Simulation summary

r²SCAN+rVV10 predicts that a (011) slab of CsCuBr3 in C222_1 (Br termination above Cu (out of CuBr), half a layer of Br, Br (out of CuBr) and Br, from the bulk band edges) has a surface ionization energy of 6.59 eV.
When NiAl2O4 (Fd-3m) is measured, the refractive index is 1.875 (at 589 nm). HSE06 gives inverse spinel NiAl2O4 in Imma an electronic permittivity of 3.33, a refractive index of 1.82, a birefringence of 0.009, a reflectance below the gap of 0.085 and an electronic polarisability of 6.90 Å³ per formula unit.
r2SCAN predicts that Ag5InSn in P4/mmm has a states at Fermi level with spin-orbit coupling of 0.34 per eV per atom.
r²SCAN+rVV10 predicts that Hf25.5Sc4.7Ta3.4O66.4 glass (remark: a learned potential made the glass) has an electronic dielectric constant of 4.42 and a static dielectric constant of 20.8.
r2SCAN predicts that Sr5Pt2Zn5 in C2/m has a permittivity at 633 nm (ε1) of -7.6 and a permittivity at 633 nm (ε2) of 9.4.
r²SCAN+rVV10 with HSE06 band edges predicts that I4/mcm W5Si3(100) on P2/c ScTaO4(010) (remark: this method failed a lab check: a barrier's change between two metals on one substrate) has an electron barrier of 1.74 eV and a hole barrier of 4.05 eV.
r2SCAN gives Ba2LaPdO6 in Fm-3m an absorption of a small sphere in water (400 to 700 nm) of 1.4 μm²/μm³ and an absorption of a small sphere in water (700 to 1350 nm) of 3.2 μm²/μm³.
In the lab, Cu2ZnGeSe4 (I-4) shows a band gap of 1.38 eV (powder, diffuse reflectance). r²SCAN0 predicts that stannite Cu2ZnGeSe4 in I-42m has a calculated least direct gap of 1.81 eV.